DFT results

Formula & Symmetry & Case & experimental value & Functional & Average volume per atom [A^3/atom] \\
\hline
InAl4N5 & I-4, no. 82 & - & - & DFT-PBEsol & 11.3 \\
CaCuTeF & P4/nmm, no. 129 & under biaxial strain of +0.75% in the (001) plane & - & DFT-HSE06 & 19.3 \\
TlAlSn2F8 & P-1, no. 2 & - & - & DFT-r2SCAN & 16.1 \\
Ti6Fe24AlSi17 & Immm, no. 71 & - & - & DFT-r2SCAN & 10.7 \\
Ba2PdBi6 & P-3m1, no. 164 & - & - & r2SCAN+rVV10 & 31.8 \\
Pb3Se2Te & P2/m, no. 10 & - & - & PET-OMAD-S (machine-learned potential) & 30.1 \\
Mg3Ru2In2 & R-3m, no. 166 & - & - & BEEF-vdW & 18.7 \\
BaIrPtO6 & P312, no. 149 & under biaxial strain of +1% in the (0001) plane & - & OFR2 & 15.2 \\
Mg4PdIn2 & Cmmm, no. 65 & - & - & DFT-r2SCAN & 21.3 \\
CaRhSn5 & P4/mmm, no. 123 & - & - & OFR2 & 23.7 \\
Y5ScAl4 & P4/mmm, no. 123 & - & - & DFT-r2SCAN & 24.7 \\
ZnLuAlSe4 & I-4, no. 82 & at 2 GPa & - & PET-OMAD-S (machine-learned potential) & 22.5 \\
NaCaSb & F-43m, no. 216 & - & - & DFT-r2SCAN & 33.3 \\
C5H5Br2N3 & Pbcn & - & volume 12.11 Å³/atom (293 K, diffraction) & r2SCAN+rVV10 & 11.6 \\
Zn2SnSe3S & Cm, no. 8 & - & - & DFT-HSE06 & 25.4 \\
SrCa2PbS4 & Imma, no. 74 & - & - & r2SCAN+rVV10 & 24.8 \\
Sr3As4O12I2 & R-3, no. 148 & - & - & r2SCAN+rVV10 & 17.2 \\
CsBiBeS3 & P2_1/m, no. 11 & - & - & r2SCAN+rVV10 & 28.0 \\
Nb2CoIrNi8 & Pmn2_1, no. 31 & SL with (m, n) = (2, 2) & - & PET-OMat-S (machine-learned potential) & 12.2 \\
La2ScAu3Ga4 & P-4m2, no. 115 & - & - & DFT-r2SCAN & 21.4 \\
Pb2As3O6Br & P2_1/m, no. 11 & - & - & DFT-r2SCAN & 19.2 \\
Li3GeS2 & R-3m, no. 166 & - & - & DFT-r2SCAN & 17.8 \\
Tb3Co4Ge13 & Pm-3n, no. 223 & - & - & DFT-r2SCAN & 16.6 \\
FePd6Ag & P4/mmm & - & - & DFT-r2SCAN & 14.9 \\
AgGaSe2 & P-4m2 & - & AgGaSe2 (I-42d): volume 24.26 Å³/atom (diffraction) & r2SCAN0 & 24.5 \\
CsNaO8BrCl & R3m, no. 160 & - & - & MACE-MPA-0+D3(BJ) (machine-learned potential) & 17.3 \\
ZnSiN2 & I-42d & at 15 GPa & - & DFT-PBEsol & 9.6 \\
Zr2Au2C & R-3m & - & - & vdW-DF-cx & 17.1 \\
Ga3AlPAs3 & R3m, no. 160 & under biaxial strain of -1.2% in the (11-20) plane & - & DFT-HSE06 & 21.9 \\
MgCdSeS & P1, no. 1 & - & - & DFT-PBEsol & 24.6 \\
BaAu4ZnIn & I-4m2, no. 119 & - & - & DFT-HSE06 & 21.4 \\
NaCdF3 & R3c, no. 161 & - & - & PET-MAD-S 1.6 (machine-learned potential) & 14.2 \\